First-principles data

Within r2SCAN+rVV10, monoclinic Ca₂Sb₂S₅ (P2₁/c, monoclinic) is found to have a Sb 5s electron count per atom (filled states) of 1.8, an antimony 5s band centre (filled states only, valence band top at zero) of -8.35 eV, a Sb 5p electron count per atom (filled states) of 2.5, a S 3p electron count per atom (filled states) of 4.9 and a sulfur 3p band centre (filled states only, valence band top at zero) of -2.40 eV.
Within GW (G0W0 from r2SCAN), hexagonal MoSeS (P-6m2, hexagonal) is found to have a computed bandgap energy of 0.96 eV. Experimentally, MoSeS (P3m1) has an optical gap of 1.68 eV (film, 1 layer, photoluminescence).
trigonal intermetallic CaYPd₂Sn₂ (P-3m1, trigonal) was studied in r2SCAN, where its density of electronic states g(E) within roughly 0.2 eV on either side of the Fermi level equals 0.464 states/eV per atom.
Within PBEsol+U, monoclinic NiLaBaSbO₆ (Cm, monoclinic) (8 GPa) is found to have a magnetic moment of 0.20 Bohr magnetons per atom.
Within r2SCAN, rhombohedral Sr₆YGaB₆O₁₈ (R-3, rhombohedral) (temperature: 600 K) is found to have a phononic part of the thermal conductivity for heat flow along the crystallographic a axis of 1.3 W/(m K), a κL,b of 1.3 W/(m K) and a κ_lat (c axis) of 1.5 W/(m K).
Within HSE03, rhombohedral FrFeF₆ (francium iron fluoride) (R-3m, rhombohedral) is found to have a c44 of 2.94 GPa, a highest spin moment of any atom of 2.625 μB, a νH of 0.318, a polycrystalline longitudinal sound velocity of 2.048 km s⁻¹, a speed of sound (shear waves, polycrystal) of 1.058 km s⁻¹ and a θD from elastic constants of 131.7 K.
Nb15MoO40F (C2) was studied in r2SCAN shifted to the HSE06 gap, where its long-wavelength limit of the optical refractive index n∞ equals 2.19, its electronic dielectric constant equals 4.81, its index of refraction at 589 nm equals 2.28, its birefringence Δn at long wavelengths equals 0.131, its birefringence Δn at 589 nm equals 0.151 and its constringence equals 19.
Within r2SCAN, the (100) surface of Sr5N3 (C2/m) is found to have an energy of hydrogen adsorption with the regularized-restored SCAN (r²SCAN) functional of -1.34 eV, a CH₃ adsorption energy (r2SCAN) of -0.19 eV and a r2SCAN adsorption energy of H relative to that of CH₃ of -1.15 eV.